Computed values

Na₄AgI₅ (sodium silver iodide) (Immm)
functional: HSE06
lowest optical phonon frequency at Γ (imaginary shown as negative): -26.44 1/cm

ordered Mg₀.₂Cd₀.₂Zn₀.₆Se (Imm2)
functional: PBEsol
lowest optical phonon frequency at Γ (imaginary shown as negative): 38.59 1/cm

δ′-NbN (P63/mmc), -0.8% uniaxial strain along [0001]
functional: r2SCAN
lowest optical phonon frequency at Γ (imaginary shown as negative): 177.8 1/cm
phonon-limited basal-plane resistivity at 300 K: 18.38 uOhm cm
phonon resistivity ρph parallel to c at T = 300 K: 14.48 uOhm cm
electron-phonon coupling strength λ: 0.187
electron mean free path λ (300 K): 15.59 nm
experiment: unstrained NbN (Fm-3m): electron–phonon coupling constant = 0.906 (by McMillan's formula); unstrained NbN (cubic, Fm-3m): resistivity = 58 μΩ cm; unstrained NbN (fcc, Fm-3m): resistivity = 78 μΩ cm

In6N5As (P31m)
functional: r2SCAN
lowest optical phonon frequency at Γ (imaginary shown as negative): 73.52 1/cm

MoAl7 (P2/m)
functional: EAM (force field)
lowest optical phonon frequency at Γ (imaginary shown as negative): 58.95 1/cm

InAlS₃ (indium aluminum sulfide) (R3c)
functional: r2SCAN
lowest optical phonon frequency at Γ (imaginary shown as negative): 88.58 1/cm
orientation-averaged phonon thermal conductivity at 300 K: 3.654 W m-1 K-1
lattice contribution to the thermal conductivity normal to the c axis at 300 K: 3.340 W m-1 K-1
c-axis lattice thermal conductivity at 300 K: 4.282 W m-1 K-1
average κL at 300 K (isotopically pure): 3.660 W m-1 K-1

rhombohedral BaBiO₃, biaxial ε∥ = +2.25%, (112̄0) plane
functional: r2SCAN
remark: doubtful: the cells may differ in a second way, such as a distortion that only some of them made, so their differences needn't come from the stated change
lowest optical phonon frequency at Γ (imaginary shown as negative): 50.68 1/cm

LiSr2AgO4 (P4/mmm)
functional: SevenNet-0 (machine-learned potential)
lowest optical phonon frequency at Γ (imaginary shown as negative): 85.54 1/cm

Ni₄Zn₃Al intermetallic (I4/mmm), at p = 7.5 GPa
functional: HSE03
lowest optical phonon frequency at Γ (imaginary shown as negative): 170.2 1/cm

Ba₃PtO₄ (barium platinum oxide) (I4/mmm), biaxial ε∥ = +0.5%, (001) plane
functional: PBEsol
lowest optical phonon frequency at Γ (imaginary shown as negative): 24.65 1/cm
⟨ε∞⟩: 5.651
isotropically averaged refractive index n(λ → ∞): 2.377
optical birefringence (extraordinary minus ordinary): -0.239

LiYAuGa intermetallic (F4̄3m)
functional: PBEsol
lowest optical phonon frequency at Γ (imaginary shown as negative): 124.5 1/cm
optical birefringence (extraordinary minus ordinary): 0.000

BrNTi (R3̄m)
functional: HSE06+D3(BJ)
lowest optical phonon frequency at Γ (imaginary shown as negative): 89.49 1/cm

KLu₂FeO₆ (potassium lutetium iron oxide) (R3̄)
functional: PBEsol
lowest optical phonon frequency at Γ (imaginary shown as negative): 69.61 1/cm

ScPtPd₂ intermetallic (P4/mmm), at p = 10 GPa
functional: PBEsol
lowest optical phonon frequency at Γ (imaginary shown as negative): 144.2 1/cm

NiPSi (F4̄3m)
functional: r2SCAN
lowest optical phonon frequency at Γ (imaginary shown as negative): 225.4 1/cm

Li2HfCl6 (R-3), -3% uniaxial strain along [11-20], other dimensions held
functional: rVV10
lowest optical phonon frequency at Γ (imaginary shown as negative): 84.61 1/cm

V3Al (P4/mmm), -1.6% biaxial strain in the (100) plane
functional: HSE06
lowest optical phonon frequency at Γ (imaginary shown as negative): 167.7 1/cm

Ba₂AuIn₃ intermetallic (Cm), biaxial ε∥ = -1.5%, (001) plane
functional: r2SCAN
lowest optical phonon frequency at Γ (imaginary shown as negative): 33.98 1/cm

Co₂NiCdN (cobalt nickel cadmium nitride) (P4/mmm), at the lattice parameters of Co₂NiZnN
functional: PBEsol
lowest optical phonon frequency at Γ (imaginary shown as negative): 159.4 1/cm

Ba₂ZnO₃ (barium zinc oxide) (Immm)
functional: PBEsol
lowest optical phonon frequency at Γ (imaginary shown as negative): -203.0 1/cm
⟨ε∞⟩: 5.040
isotropically averaged refractive index n(λ → ∞): 2.245

open-framework Si (Si24), biaxial ε∥ = -0.5%, (010) plane
functional: PBEsol
lowest optical phonon frequency at Γ (imaginary shown as negative): 52.94 1/cm

Ba₂TiSnO₆ (barium titanium tin oxide) (Fm3̄m), at p = 6 GPa
functional: r2SCAN
lowest optical phonon frequency at Γ (imaginary shown as negative): 134.2 1/cm
orientation-averaged phonon thermal conductivity at 300 K: 10.98 W m-1 K-1
average κL at 300 K (isotopically pure): 11.14 W m-1 K-1

VWRhPt intermetallic (Pmmm), +3% [100]/[001] shear strain
functional: r2SCAN
lowest optical phonon frequency at Γ (imaginary shown as negative): 103.6 1/cm

BaLu₂Ag₃ intermetallic (P4/mmm)
functional: PET-OMat-S (machine-learned potential)
lowest optical phonon frequency at Γ (imaginary shown as negative): 39.28 1/cm